Calculated properties

Task: estimate the GGA-PBEsol result for the (100) surface plane of Ga2Mg4Sr in Cmmm (6.8 Å slab).
Answer: electron work function 3.59 eV

Experimentally, unstrained MgMoO4 (C2/m) has a refractive index of 1.84 (powder, at 589 nm, greatest principal value, grain immersion in white light).
Q: What does HSE06+BSE give for wolframite-type magnesium molybdate ((001) plane strained biaxially by -3.6%, remaining dimensions unchanged)?
A: The ground-state direct-exciton binding energy is 0.697 eV, the photon energy of the first optically allowed exciton resonance is 3.435 eV and the refractive index at 589 nm including excitonic effects is 2.405.

Q: What does r2SCAN+rVV10 give for In2NaKBr8 in I-4m2?
A: The volume is 37.3 Å3/atom.

Q: What does HSE give for V3Fe3NaO12 in P1?
A: The theoretical direct band gap is 1.11 eV.

Task: estimate the r²SCAN result for TaPbRbO4 in P2_1/m.
Answer: hull distance 112 meV/atom, atomization energy per atom 5.56 eV per atom, mass density 5.74 g/cm³ and ΔHf (incl. SOC) -2.252 eV per atom

Task: estimate the r²SCAN result for La3Co4Si4 in Immm.
Answer: net magnetization 0.00 μ_B/atom

Q: What does r²SCAN give for In3Te in R-3m?
A: The volume is 29.5 Å3/atom.

Q: What does r²SCAN give for PtNi7 in P-6m2 (+1.5% uniaxial strain along [11-20], other dimensions held)?
A: The net magnetization is 0.68 μ_B/atom.

Q: What does r²SCAN give for RuRhCaO6 in P-31c (remark: without LO-TO splitting)?
A: The top zone-centre optical mode is 650 cm⁻¹.

Q: What does MACE-MPA-0 (machine-learned potential) give for In2Ag2Sb in P-3m1?
A: The volume is 25.1 Å3/atom.

Task: estimate the r2SCAN shifted to the HSE06 gap result for AuRhS2 in C2/c.
Answer: long-wavelength index of refraction 3.70, electronic contribution to the dielectric constant 13.7, index of refraction at 589 nm 4.60, optical anisotropy Δn in the long-wavelength limit 0.366, Δn(589 nm) 0.945 and threshold energy for direct absorption of 1 per micrometer 1.23 eV

In the lab, Ca2NiOsO6 (P21/c) shows a saturation moment per atom of 0.048 μB (powder, 5 K, SQUID hysteresis loop to 5 T).
Task: estimate the r2SCAN+U result for Ca2NiOsO6 in P21/c.
Answer: net magnetization 0.00 μ_B/atom

Q: What does r2SCAN+rVV10 give for dialuminum triselenide in P3m1 (at a temperature of 300 K)?
A: The phonon thermal conductivity in the a direction inside one 100 nm grain is 7.5 W/mK, the b-axis lattice thermal conductivity of a single 100 nm grain is 7.5 W/mK and the lattice contribution to the thermal conductivity along c within one grain of size 100 nm is 0.72 W/mK.

Q: What does r²SCAN give for Sc6SiSe2S3 in C2/m?
A: The ε″ (interband, 3 eV) is 7.2 and the ε″ (interband, 5 eV) is 6.5.

Task: estimate the r2SCAN+rVV10 result for B2 ThTe(110) on top of cubic Mo3Si(110).
Answer: ideal work of separation (W_sep) 3.15 J/m^2, closest atomic contact across the interface 2.75 Å and contact potential difference -1.32 eV

Task: estimate the r2SCAN+D3(BJ) result for the (100) surface plane of Pd4Pt3Hf in Immm (9.8 Å slab).
Answer: electron work function 4.93 eV

Q: What does r²SCAN give for SnBa2GeO6 in R-3m?
A: The mass density is 6.85 g/cm³, the E_compound − E_competing phases is 37 meV/atom and the atomization energy per atom is 5.27 eV per atom.

Q: What does r2SCAN+rVV10 give for C2H30MgO18S2 in R-3?
A: The Vzz(S) is -2.82 ×10²¹ V/m², the electric field gradient asymmetry η at the sulfur nucleus is 0.00, the magnitude of CQ(S) is 4.73 MHz and the frequency of the uppermost S NQR line is 2.37 MHz.

Task: estimate the r²SCAN result for Pd3Cu5Au3 in Cm.
Answer: Pd 4d PDOS at EF (states/eV/Pd atom) 0.28, Cu 3d PDOS at EF (states/eV/Cu atom) 0.095 and Au 5d PDOS at EF (states/eV/Au atom) 0.080

Task: estimate the r²SCAN result for Zn2Cu3V in P4/mmm.
Answer: hyperbolic window width 0.00 eV and average interband ε₂ between 800 and 2500 nm 44

Task: estimate the r²SCAN result for Rh6TiSc in P4/mmm.
Answer: average QTAIM atomic volume of Sc 9.2 Å³, average QTAIM atomic volume of Ti 8.8 Å³ and average QTAIM atomic volume of Rh 16.2 Å³

Task: estimate the r2SCAN+rVV10 result for SnGeS2 in P2_1/m.
Answer: hull distance 30 meV/atom, atomization energy per atom 3.80 eV per atom, mass density 4.63 g/cm³ and ΔHf (incl. SOC) -0.378 eV per atom

Q: What does r²SCAN give for PtRh2Ru in I-4m2?
A: The σ_abs/V for a small spherical nanoparticle in water at λ = 400–700 nm is 6.4 μm²/μm³ and the σ_abs/V for a small spherical nanoparticle in water at λ = 700–1350 nm is 1.5 μm²/μm³.

Q: What does r2SCAN+rVV10 give for C2H4N8O2Zn in C2/c?
A: The Vzz(Zn) is 2.36 ×10²¹ V/m², the electric field gradient asymmetry η at the zinc nucleus is 0.70, the magnitude of CQ(Zn) is 6.98 MHz, the frequency of the uppermost Zn NQR line is 1.94 MHz, the Vzz(C) is -1.11 ×10²¹ V/m² and the electric field gradient asymmetry η at the carbon nucleus is 0.87.

Task: estimate the AM05 result for Pt2B in P6_3/mmc.
Answer: E_form -0.21 eV per atom

Q: What does r²SCAN give for IrAu3OF4 in P-1?
A: The E_form is -0.91 eV per atom.

Task: estimate the r²SCAN result for Ni17S18 in R-3m.
Answer: G-modulus 40.4 GPa, modulus of elasticity 108 GPa, Poisson's coefficient ν 0.33, mass density 5.27 g/cm³, B 108 GPa and elastic anisotropy index Aᵁ 0.30

Task: estimate the r²SCAN result for GaSc3N2 in P6_3/mmc.
Answer: density of states N(E) averaged over approximately EF ± 0.4 eV 0.285 states/eV per atom

Task: estimate the r2SCAN+rVV10 shifted to the HSE06 gap result for Mg5SrBr12 in C2/m.
Answer: threshold energy for direct absorption of 1 per micrometer 5.52 eV, theoretical blueshift of the absorption onset from the bandgap 0.13 eV, threshold energy for direct absorption of 10 per micrometer 6.40 eV, 589 nm absorption coefficient due to k-conserving transitions 0.00 per μm and ideal solar cell efficiency for a 0.5 μm thick absorber with direct absorption only 0.0 %

Task: estimate the r²SCAN result for CuAu4Zn2Sn in R-3m.
Answer: D(EF) 0.29 per eV per atom

Q: What does r²SCAN give for Al5As3S3 in Pmm2 (remark: signs depend on the cell's orientation)?
A: The second-harmonic generation coefficient d31 is 13.0 pm/V, the second-harmonic generation coefficient d32 is -12.6 pm/V and the second-harmonic generation coefficient d33 is 4.25 pm/V.

Q: What does r2SCAN+rVV10 give for CrGdCsS3 in Cmcm?
A: The ΔE to next VB (same spin) is 0.06 eV.